{"formula": "NiGe2", "sg": "Fm-3m", "xc": "DFT-r2SCAN", "rigidity modulus [GPa]": 36, "Young's modulus E [GPa]": 99}
{"formula": "PdRhO4", "sg": "P2/m", "xc": "DFT-r2SCAN", "theoretical energy band gap [eV]": 0.00}
{"formula": "KAsF6", "sg": "R-3", "xc": "r2SCAN, of the electrons alone, at long wavelengths", "optical index n": 1.402, "birefringence magnitude": 0.012}
{"formula": "HgF2", "sg": "I-42d", "xc": "DFT-r2SCAN", "net magnetization [μB/atom]": 0.00}
{"formula": "RbFeN2", "sg": "Fd-3m", "case": "double counting: following, kelvin: 600", "xc": "PBEsol+DMFT at 600 K", "smaller of the magnetic-ion shares of the valence and conduction band edge states in DMFT, taken as 0 when no gap exists or a wide band sets it [%]": 0.0, "DMFT lasting moment m averaged over the Fe sites [Bohr magnetons]": 0.2}
{"formula": "hcp Ag", "sg": "P63/mmc", "xc": "PBE+rVV10L", "lowest ω_opt(Γ) (< 0 if imaginary) [1/cm]": 65.23}
{"formula": "NaLiNb2O6", "sg": "R3", "case": "-0.8% uniaxial strain along [0001]", "xc": "DFT-r2SCAN", "hole eff. mass (directional harmonic avg.) [m_0]": 2.790}
{"formula": "InCrO3", "sg": "R-3", "case": "double counting: following, kelvin: 600", "xc": "PBEsol+DMFT at 600 K", "smaller of the magnetic-ion shares of the valence and conduction band edge states in DMFT, taken as 0 when no gap exists or a wide band sets it [%]": 69}
{"formula": "GdFe(NH2)6", "sg": "R-3", "xc": "r2SCAN+rVV10", "crystal density [g/cm³]": 3.21, "cohesive energy per atom [eV/atom]": 3.72}
{"formula": "K2PtBr4", "sg": "P4/mmm", "case": "-2% biaxial strain in the (001) plane", "xc": "DFT-r2SCAN", "E_strain [meV/atom]": 3.030, "average in-plane stress (tensile positive) [GPa]": -0.707}
{"formula": "WMoCSi", "sg": "P3m1", "xc": "DFT-PBE", "average DOS within approximately ±0.2 eV of the Fermi level [states/eV per atom]": 0.345, "mean Fermi velocity ⟨v_F⟩ [10⁵ m/s]": 4.417}
{"formula": "TaRuSb", "sg": "F-43m", "xc": "r2SCAN+rVV10", "crystal density [g/cm³]": 11.60, "cohesive energy per atom [eV/atom]": 6.40}
{"formula": "CrSnS2Cl", "sg": "Pnma", "xc": "DFT-PBE", "max. atomic moment [Bohr magnetons]": 2.70, "saturation magnetic polarisation J_s [T]": 0.32, "energy change from FM to the most stable non-FM ordering [meV per magnetic atom]": 7}
{"formula": "defect chalcopyrite ZnAl2Se4", "xc": "rev-vdW-DF2", "E_form [eV/atom]": -0.85}
{"formula": "rhombohedral graphite (C)", "sg": "R-3m", "case": "sheet, 3 layers", "xc": "rev-vdW-DF2", "cleaving energy [J/m2]": 0.40}
{"formula": "Al2BAs3", "sg": "I-4m2", "xc": "DFT-PBEsol", "lowest ω_opt(Γ) (< 0 if imaginary) [1/cm]": 79.84, "orientation-averaged phonon thermal conductivity at 300 K [W/(m K)]": 40.19, "lattice thermal conductivity perpendicular to the c axis at 300 K [W/(m K)]": 46.83, "isotopically pure lattice thermal conductivity κ_pure at 300 K, averaged over x, y and z [W/(m K)]": 40.54}
{"formula": "Co3ZnN", "sg": "Pm-3m", "xc": "DFT-r2SCAN", "crystal density [g/cm³]": 8.27, "E_hull (compound itself excluded from the hull) [meV/atom]": -31, "cohesive energy per atom [eV/atom]": 4.14, "N(E_F) [per eV per atom]": 0.50}
{"formula": "Sr2SiS4", "sg": "P21/m", "measured": "optical gap 4.35 eV (roughly, the onset of absorption, at an unstated temperature, by diffuse reflectance, on a powder)", "xc": "an optimally tuned hybrid with spin-orbit coupling", "theoretical energy band gap [eV]": 4.87}
{"formula": "Cs2MgCdBr6", "sg": "P-3m1", "xc": "DFT (LDA)", "theoretical direct gap E_g,dir [eV]": 3.041}
{"formula": "MnCr2SbO8", "sg": "Imm2", "xc": "r2SCAN+U", "net magnetization [μB/atom]": 0.00}
{"formula": "cubic double perovskite Ba2LuBiO6", "xc": "r2SCANh", "net magnetization [μB/atom]": 0.00}
{"formula": "hexagonal PdTe", "measured": "a = 4.152, c = 5.672 Å (NiAs type, 298 K), density 9.18 g/cm³ (kotulskite, nickeline type)", "xc": "DFT-PBEsol", "unit-cell parameter a [Å]": 4.158, "lattice constant c [Å]": 5.612, "crystal density [g/cm³]": 9.248, "average nearest-neighbour interatomic distance [Å]": 2.781, "shortest bond length from Te to its first coordination sphere [Å]": 2.781, "longest Te bond length in the first coordination shell [Å]": 2.781}
{"formula": "TiSn2Se6", "case": "two-dimensional structure", "xc": "DFT-PBE", "theoretical ε(lowest unoccupied) − ε(highest occupied) [eV]": 0.000}
{"formula": "Hg2Te2SO8", "sg": "C2/c", "xc": "DFT-HSE06", "theoretical energy band gap [eV]": 4.17}